Tl8Po3 (C2/m) by r2SCAN+rVV10 -> ΔHf -0.17 eV/atom
LaNiCu2 (R3m) by SCAN (remark: doubtful: it includes the strain energy of another functional's geometry) -> ΔHf -0.20 eV/atom
MgCuInTe3 (Cm) by r2SCAN -> ΔHf -0.57 eV/atom
C15 ZrCr2 by vdW-DF-cx -> ΔHf -0.04 eV/atom
Na2MoO4 (Fd-3m) by B3LYP -> ΔHf -2.27 eV/atom; vs observed: formation enthalpy = -1469 kJ/mol, or -2.175 eV/atom (298 K, Barin's thermochemical tables)
Cd5S3Te2 (Imm2) by HSE06 (remark: doubtful: it includes the strain energy of another functional's geometry) -> ΔHf -0.68 eV/atom
EuPdZn (Pnma) by r2SCAN -> ΔHf -0.65 eV/atom
AuCu3-type UAl3 by r2SCAN0 -> ΔHf -0.65 eV/atom; vs observed: formation enthalpy = -25.2 kcal/mol
W3TeO12 (P1) by r2SCAN+rVV10 -> ΔHf -1.99 eV/atom
RbGaSnF6 (P3) by r2SCAN -> ΔHf -2.79 eV/atom
AlHf4N3 (P63/mmc) by r2SCAN -> ΔHf -1.54 eV/atom
La11Co4In9 (P2/m) by r2SCAN -> ΔHf -0.46 eV/atom
Hf2TiInC (P4/mmm) by r2SCAN -> ΔHf -0.59 eV/atom
Ru5Co2Ni5 (C2/m) by r2SCAN (remark: doubtful) -> ΔHf 0.15 eV/atom
CuScSnS3 (P2_1/m) by r2SCAN -> ΔHf -1.10 eV/atom
NiAsO4 (I4_1md) by r2SCAN+rVV10 -> ΔHf -1.25 eV/atom
Al4P3As (R-3m) by SOGGA -> ΔHf -0.31 eV/atom
AgTlTe (P-6m2) by PBEsol -> ΔHf -0.13 eV/atom; vs observed: AgTlTe (Pnma): formation enthalpy = -63.59 kJ/mol (298 K, EMF)
SnSi6 (C2/m) by r2SCAN -> ΔHf 0.04 eV/atom
Sc4Mo2Ga3C3 (C2/c) by r2SCAN -> ΔHf -0.64 eV/atom
Sr2Au3Zn4Ga (P-4m2) by r2SCAN -> ΔHf -0.51 eV/atom
Na2Ti3O7 (P21/m) by r2SCAN -> ΔHf -3.02 eV/atom; vs observed: formation enthalpy = -3479.8 kJ/mol, or -3.0055 eV/atom (monoclinic, 298.15 K)
C38H52N2Se2 (P-1) by r2SCAN+D4 (remark: doubtful: it includes the strain energy of another functional's geometry) -> ΔHf -0.12 eV/atom
Zr4Ru3Cu (Pmmm) by r2SCAN -> ΔHf -0.56 eV/atom
Zn2(TeO3)Cl2 (Pccn) by r2SCAN+rVV10 -> ΔHf -1.41 eV/atom
K3OCl (Pnma) by r2SCAN+rVV10 -> ΔHf -1.62 eV/atom
NiPS3 (C2/m) by HSE06 -> ΔHf -0.55 eV/atom
Ca2MgZn4Ge3 (P-4m2) by r2SCAN -> ΔHf -0.39 eV/atom
CsK2MnCl8 (P2/m) by r2SCAN+U+rVV10 -> ΔHf -1.58 eV/atom
Nb2Ru5Al (Pmmm) by LDA (remark: doubtful: it includes the strain energy of another functional's geometry) -> ΔHf -0.23 eV/atom
LaAl5 (P6/mmm) by r2SCAN -> ΔHf -0.29 eV/atom
thiospinel CuRh2S4 by optB86b-vdW -> ΔHf -0.50 eV/atom